* ZrNbWPd (Immm), +2% uniaxial strain along [010]: PBEsol N(E) within ~0.2 eV of E$_F$ 0.816 states/eV per atom, strain energy 3.496 meV per atom, axial stress under uniaxial loading (tensile positive) 3.187 GPa
* La$_{21}$Mn$_8$C$_{12}$Bi$_7$ (#225): r²SCAN modulus of rigidity 39.2 GPa, Young's modulus 94.9 GPa, ν 0.21, ρ$_{calc}$ 7.01 g cm⁻³, hydrostatic bulk modulus 54.8 GPa, A$_U$ 0.00
* In$_4$Sn$_3$O$_{12}$ (#1): r²SCAN In a-axis RMS displacement at 298 K 0.071 Å, b-axis RMS displacement of In at 298 K 0.069 Å, u$_{rms}$ of In along c at 298 K 0.070 Å, Sn a-axis RMS displacement at 298 K 0.060 Å, b-axis RMS displacement of Sn at 298 K 0.068 Å, u$_{rms}$ of Sn along c at 298 K 0.066 Å
* Ba$_3$Se$_2$Br$_2$ (#12): r2SCAN+rVV10 shifted to the HSE06 gap static refractive index n(0) 1.91, high-frequency dielectric constant 3.63, RI at 589 nm 1.98, double refraction at long wavelengths 0.057, double refraction for 589 nm light 0.071, V$_d$ 17
* ordered Mg$_{0.5}$Cd$_{0.5}$Te (#156): r2SCAN+rVV10 CBM effective mass 0.15 m0
* WTi$_3$O$_8$ (#5), point defect $\mathrm{N_{O}}$ (site 3 of 3), 1 in 24: LDA N(E) within ~0.4 eV of E$_F$ 0.614 states/eV per atom, spin polarisation of the electronic states near the Fermi level 14.95 %, net spin magnetic moment per cell 1.995 μ_B, maximum site-projected spin moment 0.246 μ_B
* Hf2Pt2AlSb (Fdd2), neutral Hf vacancy, 24-atom cell: r2SCAN+rVV10 (remark: doubtful: the moment doesn't fit the electron count, so bands are partly filled on this k-mesh) net spin magnetic moment per cell 1.006 μ_B, maximum site-projected spin moment 0.075 μ_B
* Zn4Te3Se (P-43m), Al on Zn's site, in the growth that favours it most: r2SCAN+rVV10 with HSE06 band edges (remark: further charges may be stable) formation energy E$_f$ of the defect with charge +1 for a Fermi level at the top of the valence band -0.75 eV, formation energy E$_f$ of the defect with charge 0 for a Fermi level at the top of the valence band 1.31 eV
* La3Mg (Imm2): r²SCAN cohesive energy (E$_{coh}$) 3.41 eV per atom, ρ$_{calc}$ 5.34 g cm⁻³
* Ca$_2$LaPd$_2$ (#11): r²SCAN occupation n_5d per La atom 2.3, E$_F$-referenced center of mass of the occupied La 5d partial DOS -1.91 eV, occupation n_4f per La atom 0.2, E$_F$-referenced center of mass of the occupied La 4f partial DOS -2.40 eV, occupation n_4d per Pd atom 9.5, E$_F$-referenced center of mass of the occupied Pd 4d partial DOS -3.15 eV
* CaH$_2$ (calcium dihydride) (#225): PBEsol+D3 cell volume per atom 12.6 Å³ per atom; vs measured: CaH2 (Pnma): volume = 11.98 Å³/atom (diffraction)
* amorphous Si2N2O, Pt on Si's site, mean over sites: HSE06 (remark: this method missed its lab check in oxides; a learned potential made the glass) vertical CTL (-2 → -1) vs. VBM 1.44 eV, E$_{CBM}$ − ε$_{vert}$(-2→-1) 3.15 eV
* rock-salt ZrC (Fm-3m): r²SCAN elastic constant C$_{33}$ 473 GPa, elastic constant C$_{44}$ 165 GPa, elastic constant C$_{66}$ 165 GPa; vs measured: C44 = 159.3 GPa (cubic, single crystal, 298 K)
* Ba$_2$SrSn$_2$ (#127): r²SCAN Ba-site V$_{zz}$ 8.36 ×10²¹ V/m², EFG asymmetry parameter η at the Ba site 0.33, magnitude of e²qQ/h at the Ba site 47.7 MHz, highest ν$_{NQR}$(Ba) 24.3 MHz, Sr-site V$_{zz}$ 7.07 ×10²¹ V/m², EFG asymmetry parameter η at the Sr site 0.00
* Zr$_4$FeAl (#124): r²SCAN largest sphere-integrated spin magnetisation 2.19 μ_B
* Fe$_4$Al$_3$ (#139): PBEsol ρ$_a$(300 K) 40 micro-ohm cm, c-axis resistivity at 300 K 170 micro-ohm cm
* BaCa2Se3 (P-3m1), at 600 K: r2SCAN+rVV10 ω at 50% κ$_{ph}$ accumulation 61 cm^-1, ω at 90% κ$_{ph}$ accumulation 119 cm^-1
* K$_2$Se$_2$O$_7$ (#15): r²SCAN Fröhlich α (electrons) 4.18, E$_b$ (electron polaron) 157 meV, electron polaron mass 2.0 m0, Fröhlich coupling constant α for holes 20.8, ⟨ħω_LO⟩ 36 meV
* Hf$_2$CoN (#63), -0.8% uniaxial strain along [010]: r²SCAN longest center-to-vertex distance in the Co coordination polyhedron 2.829 Å, ⟨ε$_⊥$⟩ 0.249 %
* ordered W$_2$Al$_{0.5}$Ga$_{0.5}$ (#65): PBEsol cell volume per atom 15.3 Å³ per atom
* SrCuPb (I41md), on the lattice of SrCuGe: PBEsol (remark: without LO-TO splitting) highest phonon wavenumber at q = 0 (without LO–TO splitting) 263 cm^-1
* wurtz-stannite Li$_2$CdGeS$_4$: r²SCAN ΔE(VB1–VB2) 0.01 eV
* RbSnAs (#156): HSE06 (remark: without LO-TO splitting) highest phonon wavenumber at q = 0 (without LO–TO splitting) 213 cm^-1
* MgBe$_2$Se$_3$ (#36): r²SCAN calculated energy band gap 4.01 eV
* Ca2YAgSe4 (P2/m): DD-PBE0 calculated maximum bandgap in the neighbourhood of the Fermi energy 1.750 eV, calculated highest occupied to lowest unoccupied eigenvalue gap 1.750 eV
* PdCs2I6 (I4/mmm): HSE06 calculated energy band gap 0.97 eV
* YMgPd6 (P4/mmm): r²SCAN lightness in the CIE L*a*b* color space 76, CIELAB red-green coordinate a* -4, CIELAB b* -7, C*$_{ab}$ 9
* Sr2Cu3Si5 (Ibam): r²SCAN cell volume per atom 17.4 Å³ per atom
* Nb$_2$IrPd (#123): r²SCAN N(E$_F$) with SOC 0.79 per eV per atom
* ZrTi$_2$S (#63): r²SCAN modulus of rigidity 86.0 GPa, Young's modulus 216 GPa, ν 0.25, ρ$_{calc}$ 5.56 g cm⁻³, hydrostatic bulk modulus 145 GPa, A$_U$ 0.11
* LiAgPb2F6 (R-3): r2SCAN shifted to the HSE06 gap n$_{⊥c}$ (λ = 589 nm) 1.78, RI at 589 nm (along c) 1.83
* YCo2P2 (I4/mmm), -0.8% biaxial strain in the (100) plane: r²SCAN N(E) within ~0.2 eV of E$_F$ 0.313 states/eV per atom, spin polarisation of the electronic states near the Fermi level 4.51 %, maximum site-projected spin moment 0.848 μ_B, strain energy 1.879 meV per atom, mean in-plane stress (negative in compression) -2.768 GPa